VB₂F₈ in C2/m, monoclinic was studied in rVV10, where its formation energy equals -2.77 eV atom⁻¹.
Sr₂PbO₄ (strontium orthoplumbate) in Pbam, orthorhombic was studied in r²SCAN, where its Sr RMS displacement per axis at 298 K equals 0.080 Å, its Pb RMS displacement per axis at 298 K equals 0.068 Å and its O RMS displacement per axis at 298 K equals 0.086 Å.
Within r²SCAN, LiBaSn in P6₃/mmc, hexagonal is found to have a formation energy of -0.55 eV atom⁻¹.
ordered ZnGe₀.₅Si₀.₅As₂ in I4̄, tetragonal was studied in r²SCAN (remark: signs depend on the cell's orientation), where its ionic Pockels tensor component r63^ion equals 0.59 pm/V, its ionic Pockels tensor component r41^ion equals 0.63 pm/V, its ionic Pockels tensor component r51^ion equals -0.02 pm/V and its ionic Pockels tensor component r13^ion equals -0.07 pm/V.
Ca(BH4)2 in P42/m was studied in r2SCAN shifted to the HSE06 gap, where its RI at 589 nm (polarization ⊥ c) equals 1.67 and its refractive index for 589 nm light polarised parallel to the c-axis equals 1.68.
Sr2AgAs in Fm-3m was studied in r2SCAN+rVV10 shifted to the HSE06 gap, where its 589 nm absorption coefficient due to k-conserving transitions equals 28 per μm and its limiting efficiency of a 0.5-micrometre-thick solar cell based on the direct absorption spectrum equals 2.6 %.
GdRu4B4 in I41/acd was studied in r²SCAN, where its modulus of elasticity in shear equals 116 GPa, its modulus of elasticity in tension equals 301 GPa, its Poisson ratio (ν) equals 0.30, its mass density equals 9.60 g/cc, its K equals 255 GPa and its A^U equals 0.08.
Within r²SCAN, Y2Zn3Ge in Pmm2 is found to have an ωp of 4.28 eV, a vF,rms of 5.28 ×10⁵ m/s, a ρλ of 15.1 ×10⁻¹⁶ Ω m², a lowest Drude plasma frequency of 3.56 eV, a max. plasma freq. of 4.84 eV and a ρλ product along the best axis of 11.2 ×10⁻¹⁶ Ω m².
MnPd₂Pb in Fm3̄m, cubic ((001)-plane biaxial strain: -1.2%) was studied in PBEsol+DMFT, where its largest long-lived d-shell local moment in the paramagnetic state equals 4.024 μB and its maximum instantaneous local moment of a d shell equals 4.095 μB.
Within HSE06 with spin–orbit coupling, IrSbS₄ in C2/m, monoclinic is found to have a S_undoped(900 K) of 62 uV/K.
a Cd₀.₈₁₂₅Zn₀.₁₈₇₅Se/Ga₀.₂₅Al₀.₇₅Sb heterostructure on a (110) ZnTe substrate was studied in HSE06 with spin–orbit coupling, where its valence-band offset (Cd0.8125Zn0.1875Se minus Ga0.25Al0.75Sb) equals -1.35 eV, its calculated band gap of Cd0.8125Zn0.1875Se equals 1.43 eV and its calculated band gap of Ga0.25Al0.75Sb equals 1.29 eV.
the (001) Pr₂USe₅ surface in Pnma, orthorhombic (Se termination above 3 Se) was studied in r2SCAN+rVV10, where its outward relaxation of surface Se atoms relative to the slab center equals -0.01 Å.
Within r²SCAN, MgPdIn₄ in I4/mcm, tetragonal is found to have a mass density of 7.34 g/cc, an E_compound − E_competing phases of -2 meV/atom, a cohesive energy of 2.87 eV atom⁻¹ and a DOS at EF of 0.40 per eV per atom.
SrMnSn in P4/nmm, tetragonal was studied in r²SCAN, where its lattice vibrational free energy at 50 K equals 21 meV/atom, its lattice vibrational free energy at 100 K equals 15 meV/atom, its lattice vibrational free energy at 200 K equals -10 meV/atom, its lattice vibrational free energy at 298 K equals -47 meV/atom, its lattice vibrational free energy at 600 K equals -205 meV/atom and its lattice vibrational free energy at 1000 K equals -474 meV/atom.
Within r²SCAN, CsNb₄O₆ in P4/mmm, tetragonal is found to have a spectral bandwidth of optical hyperbolicity of 0.00 eV, a chroma C* of 6, a L* of 69, an a* of 5, a b* of -3 and a smallest principal plasma frequency ħω_p of 3.26 eV.
Within r²SCAN, La5ScAg4 in P4/mmm is found to have an interband ε2 at 0.5 eV of 78, an interband ε2 at 0.75 eV of 55, an interband ε2 at 1 eV of 28, an interband ε2 at 1.25 eV of 29, an interband ε2 at 1.5 eV of 18 and an interband ε2 at 2 eV of 13.
In₂HfF₆ in P3̄m1, trigonal was studied in r2SCAN+rVV10 (remark: has imaginary modes; without LO-TO splitting), where its highest-frequency Γ mode without LO–TO splitting equals 626 cm-1.
Within r2SCAN+rVV10, CH₅NaO₆P₂ in P2₁/c, monoclinic is found to have an elastic stiffness C44 of 19.2 GPa, an elastic stiffness C55 of 27.1 GPa, an elastic stiffness C66 of 19.1 GPa, an elastic stiffness C15 of 17.6 GPa, an elastic stiffness C25 of -0.4 GPa and an elastic stiffness C35 of 9.7 GPa.
Within r²SCAN, CaSc₃Rh₄ in R3̄m, rhombohedral is found to have a bulk elastic modulus of 125 GPa.
Within r²SCAN, TaTeO₅ in P1, triclinic is found to have a hole mass along an axis tilted 24° from [11̄1̄] of 1.1 m0, a hole mass along an axis tilted 8° from [111̄] of 4.1 m0 and a hole mass 23° off the a-axis of 9.4 m0.
LiAlO₂ (lithium aluminum oxide) in I4̄2d, tetragonal was studied in r²SCAN, where its atomic volume equals 10.1 Å³/atom. Experimentally, LiAlO2 (P41212) has a volume of 10.52 Å³/atom (diffraction).
Within r²SCAN, Co₇₉Hf₁₃B₈ glass (remark: a learned potential made the glass) is found to have a ρ of 10.046 g/cc and an E_form of -0.035 eV atom⁻¹.
BiSbTe₄ in P3m1, trigonal (temperature: 300) was studied in Boltzmann equation in PET-MAD, on a structure that the potential relaxed and DFT didn't, where its average κL at room temperature (MLIP, BTE) equals 1.46 W/mK, its MLIP-BTE lattice thermal conductivity κL in the best-conducting direction at room temperature equals 2.02 W/mK, its lowest directional lattice thermal conductivity at room temperature from the Boltzmann transport equation with a machine-learning interatomic potential equals 0.33 W/mK, its MLIP-based Boltzmann-transport lattice thermal conductivity anisotropy (highest/lowest direction) at room temperature equals 6.06, its mean lattice contribution to the thermal conductivity at room temperature with all elements monoisotopic (Boltzmann equation, machine-learnt potential) equals 1.47 W/mK and its mean frequency-normalised phonon linewidth at room temperature from MLIP-based Boltzmann transport equals 3.06 %.
Within r²SCAN, LaCoN₃ in P1̄, triclinic is found to have a ΔE_hull of 38 meV/atom, a cohesive energy of 5.21 eV atom⁻¹ and a mass density of 5.84 g/cc.
Ni(H₃PO₄)₂(H₂PO₄)₂ in P1̄, triclinic was studied in r2SCAN+U+rVV10, where its θCW equals 1.0 K.
Within HSE06 with spin–orbit coupling, mobile holes (h⁺) in RbCu₂TaTe₄ in Ama2, orthorhombic is found to have a Seebeck coefficient S at T = 900 K and doping concentration 1e+18 cm⁻³ of 675 uV/K, a Seebeck coefficient S at T = 900 K and doping concentration 1e+19 cm⁻³ of 477 uV/K, a Seebeck coefficient S at T = 900 K and doping concentration 1e+20 cm⁻³ of 283 uV/K and a Seebeck coefficient S at T = 900 K and doping concentration 1e+21 cm⁻³ of 112 uV/K.
Within r2SCAN+rVV10, ordered Mg₀.₅Cd₀.₅Te in Pmc2₁, orthorhombic is found to have a principal component of the electric field gradient at the magnesium site of 0.078 ×10²¹ V/m², a magnesium electric field gradient (EFG) asymmetry parameter of 0.83, a magnitude of CQ(Mg) of 0.375 MHz, a frequency of the uppermost Mg NQR line of 0.102 MHz, a principal component of the electric field gradient at the cadmium site of -0.30 ×10²¹ V/m² and a cadmium electric field gradient (EFG) asymmetry parameter of 0.87.
CaMgGe in Pnma was studied in r2SCAN with spin–orbit coupling (remark: The undoped crystal's own electrons and holes change the coefficient by 10 μV/K or more up to 10¹⁸ per cm³ at 300 K, up to 10¹⁹ at 600 K and up to 10²⁰ at 900 K, and the second set's often at heavier doping and lower temperature too. Those values, of which some even have their sign reversed, hang on the gap, and on giving electrons and holes the same relaxation time. r2SCAN usually makes a gap too narrow. HSE06 gives these bands a gap of 0.27 eV), where its S_undoped(600 K) equals -14 uV/K and its S_undoped(900 K) equals -26 uV/K.
SrZn₂Y in Fm3̄m, cubic was studied in DFT-LDA, where its lowest Γ-point phonon frequency excluding acoustic modes (imaginary reported as negative) equals 84.54 cm-1.
Within r²SCAN, Mg2Pd6BP in P-1 is found to have a modulus of elasticity in shear of 29.8 GPa, a modulus of elasticity in tension of 83.1 GPa, a Poisson ratio (ν) of 0.39, a mass density of 8.05 g/cc, a K of 124 GPa and an A^U of 3.1.
Within HSE, a Si interstitial (Siᵢ) in orthorhombic distrontium silicide in Pnma, orthorhombic is found to have a transition level ε(2+/+) measured from the VBM of 0.24 eV, a transition level ε(2+/+) measured down from the CBM of 0.58 eV, a transition level ε(−/2−) measured from the VBM of 0.78 eV and a transition level ε(−/2−) measured down from the CBM of 0.04 eV.
Within r²SCAN, Sc₄Cu₃Ag in P4/mmm, tetragonal is found to have a bulk elastic modulus of 94 GPa.